Simulation summary

With DFT-r2SCAN, we obtain for tetragonal Ir₂Hf₂La (I4/mmm) a R(450 nm) of 43 %, a R(550 nm) of 50 %, a R(633 nm) of 54 % and a R(650 nm) of 54 %.
Calculations on trigonal P (P3̄m1) with r2SCAN+rVV10 yield a shear modulus G of 29.3 GPa, a modulus of elasticity in tension of 68.3 GPa, a Poisson's ratio σ of 0.16, a density of 2.38 g/cc, a bulk modulus of elasticity of 17.3 GPa and a universal elastic anisotropy index of 11. Experiment gives P (black, Cmce) a bulk modulus of 30.4 GPa (298 K, isothermal). Experiment gives P (white, I-43m) a shear modulus of 1.77 GPa, a Young's modulus of 4.61 GPa, a Poisson's ratio of 0.335 and a density of 1.8 g/cm³ (298 K).
Calculations on Ba2BiSb2 (Immm) with optB88-vdW yield a mean atomic volume of 39 Å3/atom. When it is measured, the volume is 36.55 Å³/atom (293 K, diffraction).
With BLYP, we obtain for GdPd (Cmcm) an E_form of -1.0 eV/atom. When it is measured, the formation enthalpy is -165.2 kJ/mol (powder, direct synthesis calorimetry).
Calculations on monoclinic CuCo₃P₄O₁₆ (Pm) with r2SCAN+U yield a per-atom electron population of the occupied O(2p) states of 5.0 and a DOS-weighted average of E − E_VBM over occupied O 2p states of -3.05 eV.
Calculations on tetragonal CdBa₄Te₅ (I4/mmm) (in the Ba₄SrTe₅ lattice) with PET-OMat-S (machine-learned potential) yield a lowest zone-center optical phonon frequency (negative if imaginary) of -84.23 cm-1.
Calculations on NaGaAs (C2/m) (-3% biaxial strain in the (001) plane) with DFT-HSE06 yield a unit-cell edge length a of 9.471 angstrom, a b of 3.890 angstrom, a c-axis length of 7.477 angstrom, a density of 4.096 g/cc, a mean NN distance of 2.615 angstrom and a shortest As–neighbor distance in the first coordination shell of 2.495 angstrom.
Calculations on monoclinic Rb₃CsCl₈ (Cm) with PET-OMAD-S (machine-learned potential) yield a lowest zone-center optical phonon frequency (negative if imaginary) of 24.76 cm-1.
Calculations on a substitutional oxygen impurity at the arsenic site (O_As) in tetragonal MgAs₄ (P4₁2₁2) (at (0.02, 0.9, 0.13) on the 8b Wyckoff position) with DFT-HSE06 yield a transition level ε(+1/0) measured from the VBM of 0.38 eV, a transition level ε(+1/0) measured down from the CBM of 1.09 eV, a transition level ε(0/-1) measured from the VBM of 0.75 eV and a transition level ε(0/-1) measured down from the CBM of 0.72 eV.
Calculations on tetragonal SnNi₆Ta (P4/mmm) (under biaxial strain of -1% in the (110) plane) with PET-OMat-S (machine-learned potential) (remark: without LO-TO splitting) yield a maximum zone-center phonon frequency (no LO-TO splitting) of 257 cm-1.
Calculations on WSb2O6 (P21) (at 600 K) with DFT-r2SCAN yield a wavenumber below which vibrational modes carry 50% of the heat current of 51 cm-1 and a wavenumber below which vibrational modes carry 90% of the heat current of 406 cm-1.
With DFT-r2SCAN, we obtain for the (001) facet of tetragonal MoLaAsO (P4/nmm) (La-terminated, with 2 O beneath) a WF of 3.5 eV.
With mTASK, we obtain for Co2Al5 (R-3m) (no spin) a calculated band gap of 0.0 eV.
With DFT-r2SCAN, we obtain for the (100) facet of cubic TlNi₆Pr₁₂ (Im3̄) (spin polarization neglected) a surface energy γ of 1.0 J/m^2.
Calculations on tetragonal CoMgLa₂Sr (P4/mmm) with DFT-r2SCAN yield a Vzz(Sr) of 0.47 ×10²¹ V/m², an EFG asymmetry parameter η at the Sr site of 0.00, a Sr quadrupolar coupling magnitude of 3.49 MHz, a highest Sr NQR frequency of 0.582 MHz, a Vzz(La) of -3.43 ×10²¹ V/m² and an EFG asymmetry parameter η at the La site of 0.22.
Calculations on monoclinic SnAg₂Te₂ (C2/c) with r2SCAN+rVV10 shifted to the HSE06 gap yield a calculated optical absorption onset relative to Eg of 0.43 eV, a threshold energy for direct absorption of 10 per micrometer of 1.24 eV, a direct-transition absorption coefficient α(589 nm) of 65 per μm and an ideal solar cell efficiency η (thickness L = 0.5 μm, direct absorption) of 14.0 %.
Calculations on monoclinic NaGaN₄H₈ (P2₁/c) with r2SCAN+rVV10 yield a Vzz(Na) of -1.19 ×10²¹ V/m², an EFG asymmetry parameter η at the Na site of 1, a Na quadrupolar coupling magnitude of 2.98 MHz, a highest Na NQR frequency of 1.72 MHz, a Vzz(Ga) of 2.11 ×10²¹ V/m² and an EFG asymmetry parameter η at the Ga site of 0.45.
Calculations on rhombohedral SnPtSi (R3̄m) with DFT-r2SCAN yield a spectral extent of optical hyperbolicity of 0.00 eV and an average interband contribution to Im(ε) in the 800–2500 nm range of 40.
Calculations on trigonal ZnIrKH₆ (P312) with DFT-r2SCAN yield an energy above hull (E_hull) of 0.0 meV atom⁻¹, a cohesive energy per atom of 2.89 eV/atom, a density of 4.68 g/cc and an energy of formation including the spin-orbit interaction of -0.283 eV/atom.
With DFT-r2SCAN, we obtain for tetragonal RuNiLaAs₂ (P4/nmm) a centre of gravity of the occupied Ru 4d states with respect to the Fermi energy of -2.41 eV, a per-atom electron population of the occupied As(4s) states of 1.5, a centre of gravity of the occupied As 4s states with respect to the Fermi energy of -11.81 eV, a per-atom electron population of the occupied As(4p) states of 3.5 and a centre of gravity of the occupied As 4p states with respect to the Fermi energy of -4.25 eV.
Calculations on orthorhombic BeCd₃S₄ (Pmn2₁) with DFT-r2SCAN yield an E_form of -0.9 eV/atom.
Calculations on the (100) facet of rock-salt GeSe with DFT-r2SCAN yield a valence band maximum below the vacuum level of 4.4 eV. In experiments on GeSe (orthorhombic layered, Pnma), the surface ionisation energy is 5.12 eV ((100) face, UPS).
With SG4, we obtain for tetragonal HgPtTi (P4/nmm) (in the TiPtAu lattice) an electronic density of states near the Fermi level (within about 0.2 eV) of 0.936 states/eV per atom.
With r2SCAN+U, we obtain for ZnCrP2O7 (P-1) (at 300 K) a median MFP of heat-carrying phonons of 11 nm, a median group velocity of heat-carrying phonons of 3.2 km s⁻¹ and a κ-weighted median phonon relaxation time of 3.0 ps.
Calculations on orthorhombic PtRh₅Hf₂ (Pbam) with DFT-r2SCAN yield a real part ε1 of the complex permittivity for 633 nm light of -6.5 and an imaginary part of the dielectric constant at a wavelength of 633 nm of 16.
With MS-PBEl, we obtain for triclinic RbCsAs₂O₅ (P1) an electron effective mass of 1.25 m₀.
With DFT-r2SCAN, we obtain for the (100) facet of cubic TiP₂O₇ (Pa3̄) (O-terminated, with P beneath, from the bulk band edges) a valence band maximum below the vacuum level of 10.1 eV.
With DFT-r2SCAN, we obtain for a vacancy–vacancy defect pair (V_O–V_Si) in sinoite (Si₂N₂O) (remark: the host may rearrange around v_O–v_Si(+2); a lower state of v_O–v_Si(+2) may be missing) a transition level ε(+2/0) measured from the VBM of 1.04 eV.
Calculations on monoclinic Al₂Y₄S (C2/m) with DFT-r2SCAN yield an elastic modulus c11 of 73.9 GPa, an elastic modulus c12 of 59.9 GPa, an elastic modulus c13 of 50.2 GPa, an elastic modulus c22 of 94.3 GPa, an elastic modulus c23 of 43.3 GPa and an elastic modulus c33 of 132 GPa.
Calculations on Mg4Co2NiZn (R-3m) with SevenNet-l3i5 (machine-learned potential) yield a mean atomic volume of 15 Å3/atom.
With DFT-r2SCAN, we obtain for Rb2CuAuF6 (I4/mmm) a Cu quadrupolar coupling magnitude of 80.1 MHz and a highest Cu NQR frequency of 40.5 MHz.
With LDA (VWN), we obtain for tetragonal InCuPd₂ (P4/mmm) a calculated band gap of 0.0 eV.